Computed values

According to r2SCAN+D3(BJ), HfZr2S2Te3Se (P1) (Cm chemical order, 31% hetero-pairs) has a unit cell dimension a of 3.843 Å, a b-axis lattice constant of 7.614 Å, a c of 9.395 Å, a density of 5.826 g/cm^3 and a mean NN distance of 2.674 Å.
At the r2SCAN+rVV10 level, AuSnSb2 (gold tin antimonide) (Cmmm) shows an elastic stiffness C44 of 68.5 GPa, an elastic stiffness C55 of 12.7 GPa and an elastic stiffness C66 of 8.0 GPa.
According to r2SCAN meta-GGA, the Pd-Cu-Ag compound Pd5Cu2Ag (I4/mmm) has a volume-normalised absorption cross-section of a small spherical particle in water over 400–700 nm of 20 μm²/μm³ and a volume-normalised absorption cross-section of a small spherical particle in water over 700–1350 nm of 4.2 μm²/μm³.
According to PET-OMat-S (machine-learned potential), Ni2GeO4 (Fd-3m) (-1% biaxial strain in the (001) plane) has a lowest optical-branch frequency at the BZ center (negative for an imaginary mode) of 147.9 cm⁻¹.
At the r2SCAN+rVV10 level, La5In2Te2 (lanthanum indium telluride) (Cmce) (remark: metallic, and in good metals electrons carry most of the heat) shows a B/G of 2.39, a longitudinal wave velocity of 3.43 km s⁻¹, a transverse speed of sound of 1.77 km s⁻¹, a Debye sound velocity v_D of 1.99 km s⁻¹, a θ_Debye of 184 K and a minimum lattice contribution to the thermal conductivity of 0.38 W/(m·K).
According to r2SCAN meta-GGA, Ag2Al2TeS3 (C2) (remark: signs depend on the cell's orientation) has a NLO coefficient d23 of -9.43 pm/V, a NLO coefficient d14 of -7.46 pm/V, a NLO coefficient d22 of -6.69 pm/V and a NLO coefficient d16 of -0.62 pm/V.
At the r2SCAN meta-GGA level, Sr8In2Ge (C2/m) shows a shear modulus of elasticity of 13.5 GPa, a Young's modulus E of 33.2 GPa, a Poisson's ratio (μ) of 0.23, a density of 3.81 g/cm^3, a bulk modulus of 19.9 GPa and a universal anisotropic index of 0.96.
At the r2SCAN+rVV10 level, non-crystalline Te-As-Ge (38 at.% As and 22 at.% Ge, balance Te) (remark: a learned potential made the glass) shows a Born effective charge averaged over As atoms of 0.18 e, a Born effective charge averaged over Ge atoms of 1.87 e and a Born effective charge averaged over Te atoms of -1.12 e.
At the r2SCAN meta-GGA level, BaFeSn3 (I4mm) shows a worst-axis resistivity scaling figure of merit ρ_0 × λ of 96.7 ×10⁻¹⁶ Ω m².
At the r2SCAN meta-GGA level, Sc2Pt4Si3 (scandium platinum silicide) (Cmce) shows a worst-axis resistivity scaling figure of merit ρ_0 × λ of 26.5 ×10⁻¹⁶ Ω m².
At the HSE06 hybrid DFT level, Ba3Ag2Sb4 (barium silver antimonide) (C2/m) shows a calculated VBM–CBM gap of 0.0 eV.
According to PET-OMat-S (machine-learned potential), Sr8N4Se (F-43m) has a Hill-averaged Poisson ratio of 0.063.
At the r2SCAN meta-GGA level, the Nb-Au-Al compound NbAuAl2 (P4/mmm) (-1% equibiaxial strain in (100)) shows a lowest optical-branch frequency at the BZ center (negative for an imaginary mode) of 87.47 cm⁻¹.
At the r2SCAN meta-GGA level, a (2-12) slab of BaBiHf7O16 (barium bismuth hafnium oxide) (P1) shows a surface formation energy of 0.9 J m⁻².
According to r2SCAN meta-GGA, the Ba-Ca-Pt-Al compound Ba2CaPt7Al2 (R-3m) has an average Bader volume per Ba atom of 22.7 Å^3, an average Bader volume per Ca atom of 13.6 Å^3, an average Bader volume per Pt atom of 23.8 Å^3 and an average Bader volume per Al atom of 5.4 Å^3.
According to r2SCAN+U, Sr3Co2O4Cl2 (I4/mmm) has a convex hull distance ΔE_hull of 26 meV/atom and a density of 4.75 g/cm^3.
According to r2SCAN meta-GGA, ZrTi2PdO (I4/mcm) has an average Bader volume per Zr atom of 14.3 Å^3, an average Bader volume per Ti atom of 11.9 Å^3, an average Bader volume per Pd atom of 25.4 Å^3 and an average Bader volume per O atom of 10.1 Å^3.
According to r2SCAN+rVV10, sodium antimonide (0001) on a titanium dioxide (101) [P42/mnm] substrate has an interfacial work of separation of 0.757 J m⁻², a smallest cross-interface atomic separation of 2.28 Å and an interfacial dipole energy of -1.61 eV.
At the r2SCAN + spin-orbit coupling level, n-type carriers in zinc dinitrate (R-3) (remark: The electrons are so heavy that they may hop rather than move in bands, which the calculation assumes) shows a thermopower at 600 K for a doping level of 1e+18 cm⁻³ of -839 μV/K, a thermopower at 600 K for a doping level of 1e+19 cm⁻³ of -640 μV/K, a thermopower at 600 K for a doping level of 1e+20 cm⁻³ of -442 μV/K and a thermopower at 600 K for a doping level of 1e+21 cm⁻³ of -248 μV/K.
According to r2SCAN meta-GGA, dilute carbon incorporated on the silicon sublattice (CSi) in TiGeSi (C2/c) has a solution energy E_sol at solute saturation of 3.89 eV.
At the r2SCAN meta-GGA level, K3ScSi2O7 (P63/mmc) shows an enthalpy of formation of -2.9 eV/atom.
According to r2SCAN meta-GGA, the Fe-Ni-Rh compound Fe3NiRh4 (Pmmm) has a volume dependence of the magnetic moment, ∂ln m/∂ln V of 0.44 and a bulk modulus of 209 GPa.
At the r2SCAN meta-GGA level, a (001) slab of IrAsTe (P213) (thickness t = 15.4 Å) shows a calculated minimum direct band gap of 0.613 eV.
At the HSE06 hybrid DFT level, TeO2 (C2) shows a calculated VBM–CBM gap of 3.9 eV. When TeO2 (P43212) is measured, the band gap is 3.69 eV (powder, 295 K, diffuse reflectance).
According to r2SCAN+U, Ba2Sn3O8 (C2/m) has an enthalpy of formation of -2.4 eV/atom.
At the r2SCAN + spin-orbit coupling level, n-type carriers in ordered Mg0.75Hg0.25S (P-43m) shows a thermopower at 600 K for a doping level of 1e+18 cm⁻³ of -401 μV/K, a thermopower at 600 K for a doping level of 1e+19 cm⁻³ of -211 μV/K and a thermopower at 600 K for a doping level of 1e+20 cm⁻³ of -72 μV/K.
According to r2SCAN meta-GGA, Sr3Ga4Si2 (strontium gallium silicide) (C2/m) has an elastic stiffness C44 of 48.7 GPa, an elastic stiffness C55 of 49.7 GPa, an elastic stiffness C66 of 44.4 GPa, an elastic stiffness C15 of -9.6 GPa, an elastic stiffness C25 of -9.1 GPa and an elastic stiffness C35 of -16.7 GPa.
At the HSE06 + spin-orbit coupling level, n-type carriers in Ba2ZnO3 (barium zinc oxide) (C2/c) shows a maximum PF/τ at room temperature of 2.6 ×10¹⁰ W/(m K² s), a maximum PF/τ at 600 K of 7.1 ×10¹⁰ W/(m K² s) and a maximum PF/τ at 900 K of 13 ×10¹⁰ W/(m K² s).
According to r2SCAN meta-GGA, Sc2GeTe (R3m) has an ε″ (interband, 0.5 eV) of 0.09, an ε″ (interband, 0.75 eV) of 9.8, an ε″ (interband, 1 eV) of 16, an ε″ (interband, 1.25 eV) of 17, an ε″ (interband, 1.5 eV) of 18 and an ε″ (interband, 2 eV) of 11.
At the HSE06 hybrid DFT level, a neutral niobium-site vacancy (VNb) (site 1 of 2) in Nb-Mo-Sn compound Nb5MoSn2 (P-4m2) (relative to the pure elements, supercell of 32 atoms) (remark: doubtful: it includes the strain energy of another functional's geometry) shows a defect formation enthalpy ΔH_f of 3.2 eV.
At the HSE06 hybrid DFT level, AgIrS2 (silver iridium sulfide) (R-3m) (in the NaIrS2 lattice) shows a calculated VBM–CBM gap of 1.4 eV.
According to GW (G0W0 from PBEsol), ZrRhSb (zirconium rhodium antimonide) (F-43m) has a calculated VBM–CBM gap of 1.6 eV.